First-principles data

1. CaPtSi3 (calcium platinum silicide) [I4mm]: r²SCAN electrons per atom (filled shells, Pt 5d) 9.0, band centre from the Fermi level (filled shells, Pt 5d) -4.83 eV, electrons per atom (filled shells, Si 3p) 3.0, band centre from the Fermi level (filled shells, Si 3p) -4.19 eV
2. BaPr2ZnS5 (barium praseodymium zinc sulfide) [I4/mcm]: r²SCAN hole mass (in the ab plane) 0.89 m_e, hole mass (along c) 0.76 m_e
3. La-Y-Mg compound LaY2Mg [Immm]: r²SCAN field gradient Vzz (Mg) -0.30 ×10²¹ V/m², field gradient's asymmetry (Mg) 0.56, quadrupole coupling size (Mg) 1.43 MHz, highest NQR line (Mg) 0.408 MHz
4. Ag3Br2F [Cmc21]: r2SCAN shifted to the HSE06 gap refractive index at long wavelengths 2.13, electronic permittivity 4.53, refractive index at 589 nm 2.25, birefringence at long wavelengths 0.021, birefringence at 589 nm 0.040, onset of direct absorption at 1 per μm 2.50 eV
5. α-GaF3(01-12)/cubic BAs(110) interface: r2SCAN+rVV10 with HSE06 band edges valence offset (film less substrate) -6.08 eV, conduction offset (film less substrate) -0.0765 eV
6. orthorhombic InS(010) on top of tetragonal Bi2O2Te(103), fit 2: r2SCAN+rVV10 work of separation 1.04 J/m², shortest distance across 2.22 Å, interface dipole 1.58 eV
7. Ba2Sc2O5 (barium scandium oxide) [Pbam], (010) slab: r²SCAN surface energy 0.78 J/m²
8. CuGeP2 [I-42d], (110) surface, 7.5 Å film: r²SCAN work function 5.11 eV
9. SnCdTe2 [P3m1], +3% biaxial strain in the (0001) plane: r2SCAN+rVV10 (remark: without LO-TO splitting) top optical phonon 170 cm⁻¹
10. Ta-Nb-Mo compound TaNb2Mo5 [I4/mmm]: r²SCAN absorption of a small sphere in water (400 to 700 nm) 11 μm²/μm³, absorption of a small sphere in water (700 to 1350 nm) 3.7 μm²/μm³
11. ScZr3C (scandium zirconium carbide) [Pm-3m]: LDA lowest optical phonon at the zone centre (negative if imaginary) 139.7 cm⁻¹
12. La2Sc2Si2N [I4/mmm]: r²SCAN (remark: metallic, and in good metals electrons carry most of the heat) electronic thermal conductivity by Wiedemann Franz at 300 K 4.6 W/(m K), bulk over shear modulus 1.45, longitudinal sound speed 5.85 km/s, transverse sound speed 3.51 km/s, mean sound speed 3.88 km/s, Debye temperature 413 K, minimum lattice thermal conductivity 0.91 W/(m K)
13. Ba4OP2 [Cmce]: HSE electronic permittivity 6.70, refractive index 2.59, birefringence 0.161, reflectance below the gap 0.196, electronic polarisability 34.4 Å³ per formula unit
14. 3C-CSi [F-43m]: r2SCAN+D4 (remark: without LO-TO splitting) top optical phonon 803 cm⁻¹ [measured: highest zone-centre phonon = 797.5 cm⁻¹ (3C (zinc blende), 292 K, FTIR reflectance)]
15. GdBiBr6 (gadolinium bismuth bromide) [C2]: r2SCAN+rVV10 field gradient Vzz (Gd) 1.70 ×10²¹ V/m², field gradient's asymmetry (Gd) 0.06, quadrupole coupling size (Gd) 52.3 MHz, highest NQR line (Gd) 26.1 MHz, field gradient Vzz (Bi) 0.179 ×10²¹ V/m², field gradient's asymmetry (Bi) 0.84
16. Cs2CdS2 (cesium cadmium sulfide) [Ibam], neutral Cd vacancy (V_Cd), calculated in a cell of 50 atoms: r²SCAN mean outward shift of the defect site's first shell of neighbours 0.260 Å, largest shift of a host atom 0.381 Å
17. MgTe (magnesium telluride) [P4/nmm]: r2SCAN+rVV10 volume 31.4 Å³ per atom [measured: MgTe (P63mc): volume = 32.42 Å³/atom (diffraction)]
18. AuNbS2 (gold niobium sulfide) [P6_3/mmc]: r²SCAN interband ε2 (3 eV) 8.7, interband ε2 (5 eV) 12
19. BiGe3Pd4Sr2 [P-4m2]: r²SCAN unscreened plasma energy of free electrons 4.68 eV, least unscreened plasma energy over polarisations 2.34 eV, lowest plasmon 12.22 eV, plasmonic quality −ε1/ε2 at 633 nm 0.87, sunlight absorbed by an opaque piece 34 %, daylight through a 10 nm film 44 %
20. Ag5Si2Te7 [Cc]: HSE calculated band gap with spin-orbit coupling 0.00 eV
21. DyTiSi (dysprosium titanium silicide) [P4/nmm]: r²SCAN bulk modulus 95 GPa
22. V-W compound V7W6 [R-3m]: r²SCAN absorption of a small sphere in water (400 to 700 nm) 9.0 μm²/μm³, absorption of a small sphere in water (700 to 1350 nm) 3.6 μm²/μm³
23. HfTiInC [P-6m2]: r²SCAN states at the Fermi level per eV per atom of its element (Hf 5d) 0.36, states at the Fermi level per eV per atom of its element (Ti 3d) 0.48, states at the Fermi level per eV per atom of its element (In 5s) 0.030, states at the Fermi level per eV per atom of its element (In 5p) 0.10, states at the Fermi level per eV per atom of its element (C 2p) 0.024
24. Ca-La-Pt-Cu compound CaLaPtCu [Amm2]: HSE12s density of states within about 0.2 eV of the Fermi level 0.582 states/eV per atom, mean Fermi velocity 4.061 10⁵ m/s